* Tb4Ga2O9 [P2_1/c]: DFT-r2SCAN (remark: 4f moments left out) net magnetization 0.00 Bohr magnetons per atom
* B4P2Br4 [P2_1/c]: r2SCAN+rVV10 average partial charge on boron by Bader partitioning 0.60 e, average partial charge on phosphorus by Bader partitioning -0.01 e, average partial charge on bromine by Bader partitioning -0.59 e
* La3CaMg2 [P4/mmm]: DFT-PBEsol average DOS within approximately ±0.2 eV of the Fermi level 0.899 states/eV per atom, isotropic shear modulus μ (Hill approximation) 18.32 GPa, E_VRH 45.67 GPa, stiffness matrix element C11 45.68 GPa, stiffness matrix element C12 24.65 GPa, stiffness matrix element C13 24.64 GPa
* GaGe2SbSe5 [P3m1]: optPBE-vdW average DOS within approximately ±0.2 eV of the Fermi level 0.319 states/eV per atom
* L12 Pd3Sn [Pm-3m], +3% biaxial strain in the (111) plane: rSCAN mean atomic volume 16.6 A^3/atom; vs expt.: unstrained Pd3Sn (Pm-3m): volume = 15.61 Å³/atom (diffraction)
* VNiGa [I4mm]: DFT-HSE06 calculated bandgap 0.00 eV
* CaYCu2Si2 [P-3m1]: DFT-r2SCAN volume-normalised absorption cross-section of a small spherical particle in water over 400–700 nm 33 μm²/μm³, volume-normalised absorption cross-section of a small spherical particle in water over 700–1350 nm 5.0 μm²/μm³
* LaAuCu2 [R3m], (11-20) face, 6.4 Å film: DFT-r2SCAN mean NN distance 2.630 Å, film thickness t from the outermost nuclear positions 4.258 Å, shortest nearest-neighbor distance 2.423 Å
* arsenolite (As4O6) [Fd-3m]: r2SCAN+rVV10 shear modulus of elasticity 11.3 GPa, Young modulus 26.9 GPa, Poisson's ratio 0.19, calculated density 4.03 g/cm3, bulk modulus 14.5 GPa, universal anisotropy 0.28; vs expt.: density = 3.865 g/cm³ (arsenolite, X-ray density), bulk modulus = 10.78 GPa (high-pressure XRD); As4O6 (amorphous): shear modulus = 4.5 GPa, Young's modulus = 11.9 GPa, Poisson's ratio = 0.32
* ScCo2Ga [P4/mmm]: DFT-r2SCAN formation enthalpy -0.28 eV/atom
* rock-salt SrO, Schottky defect (V_cation + V_anion): RPA+ on r2SCAN's orbitals (remark: not checked against measurements) formation energy in the dilute limit (unbound, fully charged defects) 5.41 eV
* NaY2F7 [R-3m]: DFT-r2SCAN mean atomic volume 14.1 A^3/atom
* Y4SnGeTe2 [I-4m2]: r2SCAN+rVV10 Ge 4s orbital occupancy per atom 1.4, occupied Ge 4s band center relative to the Fermi level -7.76 eV, Ge 4p orbital occupancy per atom 3.3, occupied Ge 4p band center relative to the Fermi level -1.32 eV, Te 5s orbital occupancy per atom 1.6, occupied Te 5s band center relative to the Fermi level -12.07 eV
* La2AgSi [Fm-3m]: DFT-PBEsol formation enthalpy -0.43 eV/atom
* NaNbSiO5 [P2_1/c]: DFT-r2SCAN formation enthalpy -2.86 eV/atom
* CrRu5Ga4 [P4/mmm]: DFT-r2SCAN formation enthalpy -0.27 eV/atom
* Al3Ga2Sb2As3 [Cm], +1% biaxial strain in the (001) plane: DFT-PBEsol mean atomic volume 25.3 A^3/atom
* film of MgAg(100) on MgO(100): r2SCAN+rVV10 shortest film–substrate distance 2.62 Å, interfacial dipole energy 1.13 eV
* TiVO3 [R3c]: r2SCAN+U B/G ratio 2.36, vl 8.07 km s⁻¹, shear sound velocity 4.20 km s⁻¹, average sound velocity 4.70 km s⁻¹, θ_Debye 641 K, minimum phonon thermal conductivity 1.9 W m⁻¹ K⁻¹
* In2(CN2)3 [R-3c], H_{i}, in the growth that favours it most: r2SCAN with HSE06 band edges defect formation energy ΔHD,q (q = +1, EF = EV) -0.97 eV, defect formation energy ΔHD,q (q = -1, EF = EV) 3.88 eV
* LaCuTe2 [P2/m], at 300 K: r2SCAN+rVV10 lattice thermal conductivity κL in the a direction 1.8 W m⁻¹ K⁻¹, κph ∥ b 3.4 W m⁻¹ K⁻¹, phonon thermal conductivity parallel to c 2.2 W m⁻¹ K⁻¹
* HfPd [Pmma]: DFT-HSE06 formation enthalpy -0.73 eV/atom; vs expt.: HfPd (Cmcm): formation enthalpy = -134.8 kJ/mol (high-temperature mixing calorimetry at 1400 K)
* Sc3NiC4 [Immm], neutral Ni vacancy, Ni-rich: DFT-r2SCAN defect formation energy 2.22 eV
* Ta4W3Mo4 [C2/m]: DFT-r2SCAN Ta 5d orbital occupancy per atom 4.0, occupied Ta 5d band center relative to the Fermi level -2.22 eV, W 5d orbital occupancy per atom 4.9, occupied W 5d band center relative to the Fermi level -2.50 eV, Mo 4d orbital occupancy per atom 5.2, occupied Mo 4d band center relative to the Fermi level -2.44 eV
* SeO2 [P4_2/mbc]: HSE06+D3 formation enthalpy -0.66 eV/atom; vs expt.: formation enthalpy = -225 kJ/mol (298 K)
* GdTa3O9 [P2_1/m]: DFT-r2SCAN Néel transition temperature 0.42 K, molecular-field ordering temperature 2.0 K, Weiss temperature θW -1.8 K, width of the magnon spectrum 0.16 meV, maximum magnon velocity 0.080 km s⁻¹
* Sr2InGeS5 [Cmc21]: DFT-r2SCAN ωp 2.39 eV, rms electron group velocity at EF 9.35 ×10⁵ m/s, product of resistivity and mean free path 85.7 ×10⁻¹⁶ Ω m², plasma frequency along the direction where it is lowest 0.44 eV, ωp,max 4.08 eV, ρλ product along the best axis 31.1 ×10⁻¹⁶ Ω m²
* BaTi4O9 [Pmmn], H_{i}: r2SCAN with HSE06 band edges zero-phonon line for hole capture in charge state 0 3.86 eV, lattice relaxation energy for hole capture by the 0 charge state 0.79 eV, avg. phonon energy (h⁺ capture at q = 0) 87 meV, Huang–Rhys factor (lower bound) for hole capture in the 0 charge state 9.1, ΔEb (classical, nonradiative hole capture, q = 0) 2.95 eV, peak emission energy Eem for hole capture at charge 0 (if radiative) 3.06 eV
* KCuThS3 [Cmcm]: DFT-r2SCAN magnitude of CQ(Cu) 5.30 MHz, highest ν_NQR(Cu) 2.68 MHz, electric field gradient Vzz at Th 15.2 ×10²¹ V/m², ηQ(Th) 0.85, magnitude of CQ(Th) 1142 MHz, highest ν_NQR(Th) 309 MHz
* RhCo4Ga5 [P4/mmm], (110) surface, 4.1 Å film: DFT-HSE06 calculated bandgap 0.00 eV
* AcCuSbH [P3m1]: r2SCAN+SOC SOC-induced valence-band spin splitting 0.00 meV, conduction-band spin splitting 11 meV, linear spin-splitting coefficient of the conduction band 0.51 eV Å
* Ni5Pt2 [C2/m], (100) surface, ending in half a plane of Ni over Ni and Ni: DFT-r2SCAN mean in-plane tensile surface stress 1.4 N/m